Simulation summary

## monoclinic SrLa2PtO6 (P21/c, #14)
HSE06 hybrid DFT results
theoretical minimum direct band gap: 3.94 eV
theoretical E_g (with SOC): 3.78 eV
theoretical minimum direct band gap with spin-orbit coupling: 3.84 eV

## Na3BiSe3 (Pnma)
r2SCAN+rVV10 results
theoretical minimum direct band gap: 2.22 eV

## rhombohedral SrCd3(CO3)4 (R32, #155)
HSE06 hybrid DFT results
theoretical minimum direct band gap: 5.61 eV
theoretical E_g (with SOC): 5.06 eV

## monoclinic Tl2HgSnI4 (C2/m, #12)
HSE06 hybrid DFT results
theoretical minimum direct band gap: 1.93 eV
theoretical E_g (with SOC): 1.61 eV
theoretical minimum direct band gap with spin-orbit coupling: 1.72 eV

## alpha-Li2O, at the r²SCAN equilibrium geometry
HSE06 with spin-orbit coupling results
theoretical minimum direct band gap: 7.15 eV

## monoclinic SrNb2O6 (C2/m, #12)
r2SCAN meta-GGA results
theoretical minimum direct band gap: 4.12 eV
measured: SrNb2O6 (P21/c): band gap = 4.18 eV (powder, UV-vis diffuse reflectance absorption edge)

## tetragonal Ga2MoO6 (P42/mnm, #136)
r2SCAN meta-GGA results
theoretical minimum direct band gap: 1.01 eV

## monoclinic Sr2FeUO6 (P21/c, #14)
r2SCAN+U results
theoretical minimum direct band gap: 0.90 eV

## tetragonal BeH2 (P-4m2, #115)
r2SCAN meta-GGA results
theoretical minimum direct band gap: 6.06 eV

## monoclinic CuZnP4O12 (C2/c, #15)
HSE06 hybrid DFT results
theoretical minimum direct band gap: 4.37 eV

## orthorhombic As2Se3 (Cmcm, #63)
r2SCAN meta-GGA results
theoretical minimum direct band gap: 0.62 eV
measured: As2Se3 (phase not stated): smallest direct gap = 2.0 eV (single crystal, 300 K, optical absorption)

## trigonal K2AgIrBr6 (P-3m1, #164)
HSE06 hybrid DFT results
theoretical minimum direct band gap: 2.85 eV
theoretical E_g (with SOC): 2.71 eV

## triclinic Mg2Zr5O12 (P-1, #2)
HSE06 hybrid DFT results
theoretical minimum direct band gap: 5.73 eV
theoretical E_g (with SOC): 5.71 eV

## monoclinic SiTe2 (P21/c, #14)
HSE06 hybrid DFT results
theoretical minimum direct band gap: 1.83 eV
theoretical E_g (with SOC): 1.15 eV
theoretical minimum direct band gap with spin-orbit coupling: 1.80 eV

## monoclinic C5H7Cl2NO2 (P21/c, #14)
HSE06 hybrid DFT results
theoretical minimum direct band gap: 4.09 eV
theoretical E_g (with SOC): 4.09 eV

## rhombohedral InNb3(PO4)6 (R3, #146)
HSE06 hybrid DFT results
theoretical minimum direct band gap: 4.64 eV
theoretical E_g (with SOC): 4.59 eV